Simulation summary

[r2SCAN+rVV10 with HSE06 band edges] BaSe(100) on MgSe2(100): valence band step from MgSe2 to BaSe = -0.273 eV, conduction band step from MgSe2 to BaSe = -0.271 eV
[r2SCAN+rVV10] Rb2NaYbBr6 (Fm-3m): electron effective mass = 35.00 m_0
[DFT-r2SCAN] SmOCl (samarium oxychloride) (P4/nmm), at 600 kelvin: force from third-order IFCs as % of that from second-order IFCs at classical thermal displacements = 20, percent of heat-carrying phonon scattering due to four-phonon processes = 16, off-diagonal contribution to lattice thermal conductivity in percent = 7
[DFT-HSE06] PbTe2 (Pnnm): calculated smallest valence-to-conduction band gap at the same k-point = 0.889 eV
[DFT-r2SCAN] Sc4HfAg3 (P4/mmm), (001) surface, ending in Sc over Ag and Sc and, on the other side, ending in Ag over Sc: average surface energy = 1.33 J/m², mean tensile surface stress averaged over in-plane directions = 0.8 N/m
[DFT-HSE06] Ba3Sc2O5Te (P4/mmm): calculated band gap = 2.73 eV
[PET-OMAD-S (machine-learned potential)] TaW2Mo (Imm2), neutral Ta-site vacancy (V_Ta), 36-atom cell, chemical potentials of the pure elements: defect formation enthalpy ΔH_f = 4.25 eV
[r2SCAN+rVV10 with HSE06 band edges] C2H9BKN (P2_1/c), B-site vacancy (V_B): ZPL for capture of a valence-band hole (initial charge state 0) = 2.87 eV, relaxation energy E_rel (hole capture, initial charge 0) = 0.64 eV, mean phonon energy ħω for hole capture at q = 0 = 141 meV, classical barrier height E_b for nonradiative h⁺ capture at q = 0 = 1.92 eV, photoluminescence peak energy for radiative recombination of a valence-band hole with the defect in charge state 0 = 2.22 eV
[r2SCAN+rVV10] PaHf2Se6 (C2/m): nearest-neighbour bond length d(Hf–Se) = 2.65 Å, nearest-neighbour bond length d(Pa–Se) = 2.83 Å
[DFT-r2SCAN] Ti3Ga2N (P4_132), O in an interstitial position (O_i): binding energy for single-O insertion = 2.33 eV, lattice volume expansion due to a single oxygen interstitial = 10.1 Å³, O-induced change in net cell magnetic moment (one atom added) = 0.00 μ_B
[DFT-r2SCAN] YMg5Ni (Cmcm): calculated band gap = 0.00 eV
[DFT-HSE06] YSc2Rh3 (P4/mmm): density of electronic states g(E) within roughly 0.4 eV on either side of the Fermi level = 0.295 states/eV per atom
[r2SCAN+rVV10] VP5O15 (Pc): vanadium electric field gradient (V_zz) = 5.26 ×10²¹ V/m², η of the EFG at V = 0.56, abs(C_Q) for V = 6.61 MHz, highest NQR transition frequency for V = 1.37 MHz
[r2SCAN+SOC] Cs2Pd(SO4)2 (P-1): bandgap (r2SCAN, SOC included) = 2.17 eV
[r2SCAN+U] NiTeO2 (P1): oxygen 2p occupation number per atom = 5.1, barycentre of the filled part of the O 2p band referenced to the valence band edge E_v = -4.00 eV
[r2SCAN+rVV10] RbEuBr3 (I4/mcm): volume per atom = 37.8 Å^3/atom
[DFT-PBEsol] Ge2Si (I4/mcm): volume per atom = 17.4 Å^3/atom
[r2SCAN+U] Bi7Ni4PO24 (Pmm2): formation energy = -1.12 eV/atom
[r2SCAN+rVV10] TaB(001)/RbHoSe2(10-14): shortest interfacial contact distance = 2.11 Å, interfacial dipole energy = 1.00 eV
[DFT-r2SCAN] Ca2Pd4Ga3 (Cmce), (101) surface: workfunction = 3.97 eV
[N12-SX] CuCNS (P63mc): calculated largest gap near E_F = 3.025 eV, calculated energy gap between occupied and unoccupied states = 3.025 eV; vs measured: band gap = 3.6 eV
[r2SCAN+U] CaCo(SO4)2 (C2/m): net magnetic moment μ = 0.00 μB per atom
[DFT-r2SCAN] Ba10CuZn4W5O30 (C2/m): energy above the convex hull = 6 meV atom⁻¹, cohesive energy of the solid = 5.76 eV/atom, density = 7.67 g cm⁻³, energy of formation including the spin-orbit interaction = -2.655 eV/atom
[r2SCAN with HSE06 band edges] Ba2Ge (Pnma), Na on Ba's site, site 4c at 0.15 0.25 0.58, in the growth that favours it most: defect formation enthalpy with the Fermi energy at midgap = 0.27 eV